Formula, Symmetry, System, Method, Mean atomic volume [Å³ per atom], measured
Y8RhPd2 intermetallic, C2/m, -, DFT-r2SCAN, 26.2, -
Cd2Sn2As2BiSb, C2, -, DFT-r2SCAN, 32.2, -
lanthanum yttrium zirconium oxide (La3YZr4O14), R-3m, -, DFT-r2SCAN, 14.1, -
Sc2CuS, Cmcm, -, DFT-r2SCAN, 17.7, -
nickel tin arsenide (Ni5SnAs2), I4/mmm, -, DFT-r2SCAN, 13.2, -
MoFe4 intermetallic, I4/mmm, -, DFT-r2SCAN, 12.4, -
CuAg3Zn2Si2S8, P1, +2% uniaxial strain along [010], DFT-r2SCAN, 20.1, -
indium hafnium nitride (InHf3N5), Cm, -, DFT-r2SCAN, 13.2, -
LuP3O9, Cc, -, DFT-r2SCAN, 14.3, "LuP3O9 (R-3): volume = 14.67 Å³/atom (100 K, diffraction)"
Nb2VRh intermetallic, P4/mmm, (001) plane strained biaxially by +3%, SG4, 15.9, -
AlGa4NPAs3, Cm, -, PET-OMat-S (machine-learned potential), 20.2, -
potassium silver fluoride (K3Ag5F8), Amm2, -, DFT-r2SCAN, 15.8, -
KGdTe2O8, Cmcm, -, DFT-r2SCAN, 13.4, -
thallium nickel selenide (Tl2Ni3Se4), Fmmm, -, DFT-r2SCAN, 22.7, -
Pb4BiSbBr2, Cmmm, -, DFT-PBEsol, 32.4, -
copper aluminum tin selenide (CuAlSnSe4), I-4, -, DFT-r2SCAN, 25.2, -
Nb9Te2S3, P2_1/m, -, DFT-r2SCAN, 19.2, -
tantalum vanadium phosphide (TaVP4), Cm, -, DFT-r2SCAN, 14.8, -
HgSc5Cr5F30, I-4, -, r2SCAN+U, 14.8, -
Ti7Co intermetallic, Im-3m, -, r2SCAN+rVV10, 15.7, -
francium sodium niobium sulfide (FrNa2NbS4), I-42m, -, r2SCAN+rVV10, 29.6, -
FeZnSn2O6, R3, -, DFT-PBEsol, 11.5, -
lead titanium niobium oxide (Pb2TiNbO6), P4/mmm, (001) plane strained biaxially by +2%, SCAN+rVV10, 13.0, -
NaScSi2O6 pyroxene, -, -, DFT-PBEsol, 11.4, volume = 11.38 Å³/atom (diffraction)